First-principles data

Compound; Symmetry; System; Functional; Remark; Result; experiment
low-temperature La₂O₆W; -; hole carriers; HSE06; The holes are so heavy that they may hop rather than move in bands, which the calculation assumes; "Seebeck coefficient at 300 K and a carrier concentration of 1e+18 cm⁻³ 727 μV K⁻¹; Seebeck coefficient at 300 K and a carrier concentration of 1e+19 cm⁻³ 528 μV K⁻¹; Seebeck coefficient at 300 K and a carrier concentration of 1e+20 cm⁻³ 329 μV K⁻¹; Seebeck coefficient at 300 K and a carrier concentration of 1e+21 cm⁻³ 124 μV K⁻¹"; -
monoclinic Co₂Ni₅Pd₂; C2/m, no. 12; -; r2SCAN with spin–orbit coupling; -; "magnetic hardness parameter κ 0.37; theoretical maximum energy product 137 kJ/m³; spin contribution to the magnetization 0.92 T"; -
orthorhombic Co₃Fe₂Ni₂Pt; Cmmm, no. 65; -; AM05; -; "density of states N(E) averaged over approximately EF ± 0.4 eV 0.936 states/eV per atom; electron spin polarization in an energy window around EF -51.26 %; largest local spin magnetic moment μ_spin 2.762 μB"; -
Ta9NbSeS3; P4mm; -; r2SCAN+rVV10; -; "ħω_p 3.18 eV; root-mean-square Fermi velocity 3.86 ×10⁵ m/s; ρ0λ product 21.6 ×10⁻¹⁶ Ω m²; ωp,min 1.98 eV; largest intraband plasma frequency 3.64 eV; ρλ along the most favorable axis 16.5 ×10⁻¹⁶ Ω m²"; -
orthorhombic Ba₃Ca₂Mg₃; Immm, no. 71; -; r²SCAN; -; "elastic constant C44 4.8 GPa; elastic constant C55 16.4 GPa; elastic constant C66 16.0 GPa"; -
monoclinic O₅V₂; Cc, no. 9; -; GW (G₀W₀@r2SCAN); -; "calculated smallest direct gap 3.25 eV; quasiparticle weight at the valence band maximum 0.70; QP renormalization factor Z_CBM 0.71"; O5V2 (Pmmn): smallest direct gap 2.3 eV (powder, diffuse reflectance)
orthorhombic AgAsCdO₄; Fdd2, no. 43; -; r²SCAN; -; "electron occupation of the 4p subshell per arsenic atom 1.2; occupied As 4p band center relative to the valence band maximum -5.57 eV; electron occupation of the 2p subshell per oxygen atom 5.1; occupied O 2p band center relative to the valence band maximum -3.54 eV"; -
cubic HfMgPd₂; Fm-3m, no. 225; -; r²SCAN; -; atomic volume 17.0 A^3/atom; -
cubic Cr₄Se₈Zn; F-43m, no. 216; -; r2SCAN with spin–orbit coupling; -; orbital magnetic moment of chromium with spins along the a axis -0.011 μB; -
tetragonal F₂O₅Pa₂Rb₂; I4/mmm, no. 139; -; r²SCAN; -; effective mass of electrons in the (001) plane 9.9 m₀; -
sigma-AlTa₂; P4₂/mnm, no. 136; -; r²SCAN; -; atomic volume 16.9 A^3/atom; -
cubic AsFrN₂; Fd-3m, no. 227; -; PBEsol; -; incompressibility 106 GPa; -